Q: What does DFT-HSE06 give for Sr4Bi2O (I4mm, #107)?
A: The calculated minimum direct band gap is 1.60 eV and the calculated band gap with SOC is 0.89 eV.

Task: estimate the r2SCAN+U shifted to the HSE06 gap result for MgTiW(PO4)3 (Cc).
Answer: long-wavelength refractive index 1.79, ε_inf 3.22, 589 nm refractive index 1.82, long-wavelength Δn 0.051, Δn(589 nm) 0.100 and optical absorption edge at 1 μm⁻¹ (direct transitions only) 1.91 eV

Task: estimate the r2SCAN + SOC result for electron carriers in YCuHfS4 (Imma, #74) (remark: The undoped crystal's own electrons and holes change the coefficient by 10 μV/K or more up to 10¹⁹ per cm³ at 600 K and up to 10¹⁹ at 900 K, and the second set's often at heavier doping and lower temperature too. Those values hang on the gap, and on giving electrons and holes the same relaxation time. r2SCAN usually makes a gap too narrow. HSE06 gives these bands a gap of 0.99 eV).
Answer: Seebeck coefficient α for a doping density of 1e+18/cm³ at 600 K -168 μV/K, Seebeck coefficient α for a doping density of 1e+19/cm³ at 600 K -215 μV/K and Seebeck coefficient α for a doping density of 1e+20/cm³ at 600 K -92 μV/K

Task: estimate the DFT-r2SCAN result for Ta6CN2 (P312, #149).
Answer: density of states N(E) averaged over approximately E_F ± 0.2 eV 0.283 states/eV per atom

Task: estimate the DFT-r2SCAN result for Ga5As3S3 (Pmm2, #25) (remark: signs depend on the cell's orientation).
Answer: nonlinear optical coefficient d31 39.6 pm/V, nonlinear optical coefficient d32 -37.5 pm/V and nonlinear optical coefficient d33 1.75 pm/V

Task: estimate the HSE06 + SOC result for electrons in BaAsS2 (P21/c).
Answer: (S²σ/τ)_max at T = 300 K 8.3 ×10¹⁰ W/(m K² s), (S²σ/τ)_max at T = 600 K 18 ×10¹⁰ W/(m K² s) and (S²σ/τ)_max at T = 900 K 27 ×10¹⁰ W/(m K² s)

When PrPt2 (Fd-3m) is measured, a = 7.709 Å (diffraction).
Q: What does HSEsol give for C15 PrPt2?
A: The a is 7.704 angstrom.

Task: estimate the DFT-r2SCAN result for Sr3Ag4Ge4 (Immm, #71).
Answer: ρλ along the worst axis 23.8 ×10⁻¹⁶ Ω m²

Task: estimate the r2SCAN+rVV10 result for a NiAl(110)/HfO2(111) (baddeleyite type) stack.
Answer: interfacial distance 1.71 angstrom

Q: What does DFT-r2SCAN give for Er3O4Cl (Cmcm, #63)?
A: The low-frequency dielectric constant is 17.8.

Task: estimate the DFT-r2SCAN result for a neutral Ga vacancy in BiGaO3 (Pcca) (Ga-rich).
Answer: E_f 7.72 eV

Q: What does r2SCAN+rVV10 give for Rb4Sc3PaSe8 (R-3m, #166)?
A: The magnetization M is 0.11 μB per atom.

Q: What does DFT-r2SCAN give for Y2W2C3 (C2/m, #12)?
A: The elastic constant C11 is 312 GPa, the elastic constant C12 is 113 GPa, the elastic constant C13 is 134 GPa, the elastic constant C22 is 299 GPa, the elastic constant C23 is 67.5 GPa and the elastic constant C33 is 411 GPa.

Q: What does DFT-r2SCAN give for NiGeTeO6 (P42nm)?
A: The largest site-resolved magnetic moment is 1.65 μ_B, the magnetic polarization J is 0.00 T and the min(E_non-FM) − E_FM is -11 meV per magnetic atom.

Task: estimate the DFT-r2SCAN result for La2Ru3IrGe4 (P-4m2).
Answer: unscreened Drude plasma energy 3.68 eV, smallest eigenvalue of the unscreened plasma frequency tensor 2.95 eV, first (lowest) plasmon energy 14.61 eV, fraction of incident sunlight absorbed by an opaque specimen 51 %, visible light transmittance of a 10 nm film 27 % and spectral width of the hyperbolic regime 0.00 eV

Q: What does PBEsol+U give for Eu2MgIrO6 (P21/c)?
A: The low-frequency dielectric constant is 19.8.

Task: estimate the DFT-r2SCAN result for NaCoNiAs2 (I-4m2).
Answer: ΔE_f -0.35 eV atom⁻¹

Q: What does DFT-r2SCAN give for glassy 39.5HfO2–19.1Al2O3–28.9TiO2–12.5Nb2O5 (mol%) (remark: a learned potential made the glass)?
A: The static dielectric constant is 17.523.

Task: estimate the DFT-r2SCAN result for FeCoSi2 (Cm).
Answer: ρλ along the worst axis 40.9 ×10⁻¹⁶ Ω m²

Q: What does DFT-r2SCAN give for Zr2V3Pt (P63/mmc, #194) (remark: metallic, and in good metals electrons carry most of the heat)?
A: The bulk/shear modulus ratio is 2.24, the longitudinal speed of sound is 5.33 km/s, the shear wave velocity is 2.82 km/s, the v_m is 3.15 km/s, the Debye temperature is 367 K and the lower limit of lattice thermal conductivity is 0.94 W m-1 K-1.

Q: What does DFT-HSE06 give for KNbPdTe3 (P21/m)?
A: The calculated band gap with SOC is 0.00 eV.

Q: What does r2SCAN+U give for TaV2O6 (Amm2, #38)?
A: The CBM effective mass is 5.50 m_0.

Task: estimate the DFT-r2SCAN result for PdRh2Te6 (C2/m).
Answer: density ρ 8.01 g cm⁻³, signed distance to the hull of all other phases (positive above) 27 meV/atom, cohesive energy 3.58 eV atom⁻¹ and total DOS at the Fermi energy 0.37 per eV per atom

Experimentally, Ni2Si (Pnma) has a formation enthalpy of -0.493 eV/atom (orthorhombic, 298 K).
Task: estimate the vdW-DF2 result for Ni2Si (Pnma) (remark: it relaxed far from the starting structure).
Answer: ΔE_f -0.29 eV atom⁻¹